monoclinic Ag2ZnSnTeS3 (Cm) by r2SCAN+rVV10 shifted to the HSE06 gap => zero-frequency electronic refractive index 2.73, high-frequency relative permittivity 7.44, refractive index at 589 nm 2.85, optical birefringence (λ → ∞) 0.120, optical anisotropy Δn (589 nm) 0.691, direct-transition absorption onset at α = 1 × 10⁴ cm⁻¹ 0.98 eV
NaSi3BO8 (P-1) by HSE06 => high-frequency relative permittivity 2.41, refractive index (RI) 1.55, birefringence 0.014, R (below Eg) 0.047, αel 11.2 Å³ per formula unit; vs lab value: refractive index = 1.565 (reedmergnerite, single crystal, at 589 nm, middle principal value)
monoclinic Cu2NiSiO4 (P2/m), under uniaxial strain of +1.6% in the [001] direction, other dimensions fixed by PBE0 (remark: without LO-TO splitting) => ω_max(Γ) 776 cm^-1
B2 YCu by r2SCAN => K0 75 GPa; vs lab value: bulk modulus = 70.1 GPa (single crystal, from measured single-crystal elastic constants)
rhombohedral KTe3O6F (R-3) by r2SCAN => static dielectric constant ε0 19.7
orthorhombic Zn2SnSiN4 (Pmn21), at 600 kelvin by r2SCAN => wavenumber below which modes carry 50% of the heat in a polycrystal with 100 nm grains 89 cm^-1, wavenumber below which modes carry 90% of the heat in a polycrystal with 100 nm grains 155 cm^-1
monoclinic K3Ba2NpO6 (C2/m) by r2SCAN => energy above the convex hull 0.0 meV/atom, cohesive energy 4.93 eV/atom, crystallographic density Dx 5.22 g/cc, SOC-corrected formation energy -2.611 eV/atom
rhombohedral Ca2AuO2Cl (R-3m), -1% equibiaxial strain in (0001) by HSE06+BSE => binding energy of the lowest zero-momentum exciton 0.717 eV, energy of the first bright exciton 3.378 eV, refractive index at 589 nm including excitonic effects 2.262
monoclinic NaCeAgSe3 (P21/m) by r2SCAN + spin-orbit coupling => valence-band spin splitting Δv 0.00 meV, k-linear spin-splitting coefficient of the valence band 0.00 eV Å, conduction band spin-splitting energy 0.00 meV, CB spin-splitting coefficient α 0.00 eV Å
monoclinic CaSc2Te4 (P2/m) by r2SCAN+rVV10 => K/G 1.53, longitudinal acoustic velocity 3.92 km/s, transverse sound velocity 2.31 km/s, Debye velocity 2.56 km/s, Debye temperature TD 243 K, minimum lattice thermal conductivity κ_min 0.48 W/(m K)
orthorhombic Ta6MoW4Ru (Imm2) by BEEF-vdW => volume 16.9 Å^3/atom
tetragonal CdZnTe2 (I-42d) by HSE06+D3 => theoretical Eg^dir 2.00 eV, crystallographic density Dx 5.93 g/cc, E_hull (compound itself excluded from the hull) 4 meV/atom